First-principles data

We ran DFT (PBEsol) on the (10-10) surface of Ba2SrAu6 (P6/mmm) (21.4 Å film) and found that its work function φ is 3.34 eV. When tetragonal Al4GaFe5 (P4/mmm) is calculated with DFT (r2SCAN), the energy lowering from the most stable collinear to a spiral spin structure is 0.0 meV per magnetic atom, the proportion of the spin-twist energy penalty cancelled by competing interactions is 55 %, the canting angle from collinear alignment of the spin spiral's closest spins that rotate relative to each other is 0.00 ° and the twist rate of the spin spiral is 0 ° per nm. We ran optB88-vdW on GaNbO4 (P1) (P1 order with 65% unlike pairs) (remark: doubtful: it includes the strain energy of another functional's geometry) and found that its relative energy vs. C2/m ordering is 53.69 meV per atom. When orthorhombic GaAlO2 (Imm2) is calculated with DFT (r2SCAN), the ρ_calc is 4.091 g cm⁻³, the average nearest-neighbour interatomic distance is 1.915 Å, the average distance from Ga to its 4 nearest neighbors is 2.046 Å and the average distance from Al to its 4 nearest neighbors is 1.889 Å. When tetragonal GaZn2AgTe4 (I-42m) is calculated with hybrid DFT (HSE06), the calculated smallest direct gap is 1.66 eV. When triclinic Mn2O3 (dimanganese trioxide) (P-1) is calculated with hybrid DFT (HSE06), the largest sphere-integrated Mn moment magnitude is 3.40 μB and the largest sphere-integrated O moment magnitude is 0.10 μB. Measurements on Mn2O3 (Pbca) find an ordered moment of 4.2 μB (for Mn, 2 K, neutron powder diffraction). We ran DFT (r2SCAN) on stannite InZn2CuSe4 and found that its non-SOC r2SCAN band gap is 0.71 eV. We ran r2SCAN+rVV10 on monoclinic C6H4Cu2N4S2 (P21/c) and found that its hole effective mass at 8 degrees from the crystallographic a direction is 0.97 m0, its hole eff. mass (8° from ab-plane normal) is 2.5 m0 and its effective mass of holes in the b direction is 8.4 m0. We ran DFT (r2SCAN) on tetragonal GaRh5Sc4 (P4/mmm) and found that its G is 68.4 GPa, its Young's modulus is 180 GPa, its Poisson coefficient is 0.31, its ρ_calc is 7.98 g cm⁻³, its incompressibility K is 160 GPa and its AU is 0.06. We ran DFT (r2SCAN) on hexagonal AlCuTi (P-62m) and found that its Al quadrupolar coupling constant CQ (absolute value) is 4.52 MHz and its max. NQR freq. (Al) is 1.27 MHz. When rhombohedral AlGa6Mg12 (R-3) is calculated with DFT (r2SCAN), the Drude plasma frequency is 5.31 eV, the rms Fermi velocity ⟨v_F²⟩^(1/2) is 8.07 ×10⁵ m/s, the ρ·λ is 14.9 ×10⁻¹⁶ Ω m², the lowest Drude plasma frequency is 5.26 eV, the largest principal plasma frequency is 5.41 eV and the electrical resistivity times electron mean free path (ρ·λ) for transport along the best axis is 14.2 ×10⁻¹⁶ Ω m². When hexagonal Cr3Ge (P63/mmc) is calculated with MACE-MPA-0 (machine-learned potential), the formation energy is 0.12 eV/atom. We ran DFT (r2SCAN) on monoclinic CuTi8C4 (C2/m) and found that its closest Ti–C contact distance is 2.09 Å and its closest Ti–Cu contact distance is 2.95 Å. When Hf3CrNi12 (P4/mmm) is calculated with DFT (r2SCAN), the avg. Bader charge (Hf) is 1.59 e, the avg. Bader charge (Cr) is 0.84 e and the avg. Bader charge (Ni) is -0.47 e. We ran DFT (r2SCAN) on monoclinic Al2Au2Cu3 (C2/m) and found that its G is 45.7 GPa, its Young's modulus is 124 GPa, its Poisson coefficient is 0.36, its ρ_calc is 10.8 g cm⁻³, its incompressibility K is 145 GPa and its AU is 2.3. When an In(Ca) center in orthorhombic InCa3P3 (Pnma) (4c site (0.27, 0.25, 0.29)) is calculated with hybrid DFT (HSE06) (remark: further charges may be stable), the transition level ε(+/0) measured from the VBM is 1.25 eV, the transition level ε(+/0) measured down from the CBM is 0.43 eV, the transition level ε(0/−) measured from the VBM is 1.40 eV and the transition level ε(0/−) measured down from the CBM is 0.28 eV.